Calculated properties

potassium hexabromotitanate in Fm-3m by HSE06 => calculated lowest direct bandgap 2.56 eV
MnS in I-4m2 by PBE => largest atomic spin magnetic moment 4.019 μB; vs measured: MnS (α, Fm-3m): ordered moment 5 μB (for Mn, low temperature, neutron diffraction)
Na2RuONBr5 in Pmn2_1 by r2SCAN+rVV10 => formation energy from the elements -0.9 eV/atom
tungsten niobium carbide (WNbC2) in Pmm2, on the lattice of WVC2 by PBEsol => calculated band gap Eg 0.0 eV
NbRuSb half-Heusler by PBEsol (remark: without LO-TO splitting) => highest optical phonon frequency at Γ 233 cm^-1
Mg2TiO3(TeO3) in R-3 by r2SCAN+rVV10 => elastic shear modulus 42 GPa, Young modulus 102 GPa
Bi2InSe4I in R3m by HSE06 => calculated lowest direct bandgap 1.43 eV
GeSb2Se2Te2 in R3m, sheet, 2 layers by LDA => cleavage energy Ecl 0.5 J/m²
manganese niobium bromide (MnNbBr6) in P-31m by r2SCAN+U+rVV10 => volumetric mass density 4.41 g/cc
calcium lanthanum antimonide (Ca2La2Sb3) in I2_13 by a learned potential, quasi-harmonic to first order, on a structure that the potential relaxed and DFT didn't => orientationally averaged coefficient of linear thermal expansion α at 300 K from a machine-learned interatomic potential 12.7 ppm/K, MLIP-predicted mean CLTE, 300 K to 1000 K 12.9 ppm/K, Grüneisen parameter γ at 300 K (MLIP) 1.51, (∂P/∂T)_V at 300 K from a machine-learned interatomic potential 1.94 MPa/K, lattice thermal expansion coefficient (1/a)(da/dT) at 300 K with an ML potential 12.7 ppm/K, coefficient of thermal expansion in the b direction at 300 K calculated with a machine learning interatomic potential 12.7 ppm/K
molybdenum gallium boride (Mo2Ga3B2) in Cmmm by r2SCAN => average volume per atom 12 Å^3/atom
potassium zinc tin arsenide (K2Zn3SnAs4) in Cm by r2SCAN+rVV10 => magnetic moment 0.0 Bohr magnetons per atom
AlBP2 in P-4m2, at 20 GPa by PBEsol => lowest optical phonon frequency at Γ (imaginary shown as negative) 123.0 cm^-1
Mg2SeS in I-42d by HSE06 => calculated lowest direct bandgap 3.94 eV, volumetric mass density 2.70 g/cc, formation energy with respect to competing phases 18 meV atom⁻¹
Ga2PSCl in Pmn2_1 by r2SCAN+D4 => formation energy from the elements -0.9 eV/atom
calcium tin fluoride (CaSn2F6) in Fmm2 by a switching path (energies and Berry phases in r2SCAN+rVV10) => intrinsic ferroelectric switching field Esw 15.8 MV/cm
Rb3BiF6 in I4/m by r2SCAN => calculated lowest direct bandgap 5.38 eV
cubic BaF2 in Fm-3m, at 8 GPa by PBEsol (remark: without LO-TO splitting) => highest optical phonon frequency at Γ 288 cm^-1; vs measured: BaF2 (fluorite, Fm-3m) at ambient pressure: highest zone-centre phonon 240.9 cm⁻¹ (single crystal, 300 K, Raman spectroscopy)
N2H3I3 in P2_1/m by r2SCAN+D4 => magnetic moment 0.0 Bohr magnetons per atom
ruthenium, at 4.5 GPa by LDA => Debye temperature ΘD from the average sound velocity 591.8 K; vs measured: Ru (hexagonal, P63/mmc) at ambient pressure: Debye temperature 600 K (approximate)
ZrSiC2 in R3m by PBE => formation energy from the elements 0.0 eV/atom
TeMoO6 in P4/mbm, at 5 GPa by LDA => hole eff. mass (directional harmonic avg.) 1.650 m₀
Mn2GeRuO6 in R3 by r2SCAN+U => volumetric mass density 5.87 g/cc, formation energy with respect to competing phases 30 meV atom⁻¹
K2CdCl2F2 in I4/mmm by r2SCAN => formation energy from the elements -2.4 eV/atom